When LaAu₄Zn₂Al [No. 166] is calculated with DFT-r2SCAN, the V/N is 19.2 Å³/atom. We ran DFT (LDA) on Ge2S2SeTe [P3m1] and found that its V/N is 20.8 Å³/atom. We ran DFT-r2SCAN on Y₄Ga₂O₉ [No. 14] and found that its V/N is 13.9 Å³/atom. We ran DFT-r2SCAN on Y2PdAl [Fm-3m] and found that its V/N is 22.9 Å³/atom. We ran DFT-r2SCAN on cubic RbZnF₃ and found that its V/N is 13.9 Å³/atom. In the lab, RbZnF3 (P63/mmc) shows a volume of 14.50 Å³/atom (diffraction). When Bi₂Cd₃I₁₂ [No. 162] is calculated with DFT-r2SCAN, the V/N is 41.8 Å³/atom. When Mg₄B₆O₁₂Se [No. 217] is calculated with DFT-r2SCAN, the V/N is 10.0 Å³/atom. We ran r2SCAN+rVV10 on C₁₇H₁₅BrO [No. 2] and found that its V/N is 9.7 Å³/atom. When Co₄NiPd₃ [No. 187] is calculated with EAM (force field), the V/N is 12.7 Å³/atom. We ran MS-B86bl on CaSn₂Sb [No. 123] (-1.5% biaxial strain in the (001) plane) and found that its V/N is 26.7 Å³/atom. When BaSr5N3H3 [P31m] is calculated with DFT-r2SCAN, the V/N is 20.2 Å³/atom. When LaAgSb₂O₅ [No. 89] is calculated with r2SCAN+rVV10, the V/N is 18.0 Å³/atom. When V₂SnWS₈ [No. 25] is calculated with rVV10, the V/N is 19.5 Å³/atom. We ran r2SCAN+rVV10 on C₂H₂N₆ [No. 14] and found that its V/N is 9.3 Å³/atom. As measured, it has a volume of 9.93 Å³/atom (298 K, diffraction). We ran r2SCAN+rVV10 on ZnZrTe3 [P21/m] and found that its V/N is 29.7 Å³/atom. When In₅Al₂Sb₇ [No. 160] is calculated with PET-OMat-S (machine-learned potential), the V/N is 34.6 Å³/atom.